DFT results

monoclinic Cu₈Zn₁₆Al₈TeS₃₁ (Cm, #8)
functional: B3LYP
V/N: 20.4 Å³/atom

ZnIn2PbCl6 (R3)
functional: DFT (PBEsol)
V/N: 27.6 Å³/atom

monoclinic La₃AgO₆ (P2/m, #10)
functional: r2SCAN meta-GGA
V/N: 15.5 Å³/atom

elpasolite Rb₂NaAlF₆
functional: r2SCAN meta-GGA
V/N: 14.2 Å³/atom

hexagonal Sc₃VB₈ (P6/mmm, #191)
functional: r2SCAN meta-GGA
V/N: 9.4 Å³/atom

tetragonal CuHf₂Bi₃ (P-4m2, #115)
functional: HSE06 hybrid DFT
V/N: 23.5 Å³/atom

tetragonal BaTiSe₃ (P4mm, #99)
functional: AM05
V/N: 25.2 Å³/atom

RhAgCu2 (Pmm2)
functional: r2SCAN meta-GGA
V/N: 13.7 Å³/atom

orthorhombic LuVPO (Pmma, #51)
functional: MACE-MPA-0+D3(BJ) (machine-learned potential)
V/N: 16.6 Å³/atom

trigonal Hg₂Cd₄S₃Se₃ (P3m1, #156), external pressure of 1 GPa
functional: Stillinger-Weber (force field)
V/N: 25.9 Å³/atom

V3Cr3Sn2 (R-3), 2 + 2 superlattice
functional: SevenNet-0 (machine-learned potential)
V/N: 14.3 Å³/atom

hexagonal AuCoS₂ (P6₃/mmc, #194)
functional: DFT (PBEsol)
V/N: 16.2 Å³/atom

delta-Pd₂Al₃, external pressure of 4.5 GPa
functional: DFT-LDA
V/N: 15.0 Å³/atom

InGeO3 (P-31m)
functional: HSE06 hybrid DFT
V/N: 14.6 Å³/atom

Zn2VO(PO4)2 (I4cm)
functional: r²SCAN+U+rVV10
V/N: 12.7 Å³/atom
measured: volume 12.85 Å³/atom (293 K, diffraction)

rhombohedral Sc₂Zn₃Ge (R-3m, #166)
functional: AM05
V/N: 16.4 Å³/atom

monoclinic Cs₃GaGe₂O₇ (C2/c, #15)
functional: r2SCAN meta-GGA
V/N: 19.9 Å³/atom

monoclinic GaNb₂Te₄ (C2/m, #12)
functional: r²SCAN+rVV10
V/N: 26.2 Å³/atom

triclinic C₇H₁₇Cl₃NOTa (P-1, #2)
functional: r²SCAN+rVV10
V/N: 10.7 Å³/atom

tetragonal ZrCd (P4/nmm, #129)
functional: PET-OMAD-S (machine-learned potential)
V/N: 21.0 Å³/atom

tetragonal ZrGaSn₂ (I4/mmm, #139)
functional: r2SCAN meta-GGA
V/N: 21.6 Å³/atom

orthorhombic AcLuS₃ (Cmcm, #63)
functional: r2SCAN meta-GGA
V/N: 24.8 Å³/atom

rhombohedral Sr₂LaPt₂ (R-3, #148)
functional: r2SCAN meta-GGA
V/N: 29.4 Å³/atom

tetragonal Nb₅W₄Co (P4/mmm, #123), biaxially strained by +1.5% in the (100) plane
functional: SevenNet-0 (machine-learned potential)
remark: not the ground state
V/N: 16.8 Å³/atom

orthorhombic BaPd₂Zn₃ (Cmcm, #63)
functional: r2SCAN meta-GGA
V/N: 19.9 Å³/atom

tetragonal K₂RbOBr (P4/mmm, #123)
functional: r2SCAN meta-GGA
V/N: 29.8 Å³/atom

monoclinic ScGaS₃ (P2₁/m, #11)
functional: HSE06+D3
V/N: 23.0 Å³/atom

tetragonal HfNi₉Sn₂ (P4/mmm, #123)
functional: r2SCAN meta-GGA
V/N: 12.6 Å³/atom

monoclinic CsYCd₂Br₈ (C2/m, #12)
functional: r²SCAN+rVV10
V/N: 35.5 Å³/atom

monoclinic Y₂V₄Al₃C₃ (C2/c, #15)
functional: r2SCAN meta-GGA
V/N: 14.2 Å³/atom

trigonal GePb₁₀C (P3m1, #156)
functional: r2SCAN meta-GGA
V/N: 36.2 Å³/atom

monoclinic Sn₄TeSe₂S (P2/m, #10)
functional: r²SCAN+rVV10
V/N: 27.4 Å³/atom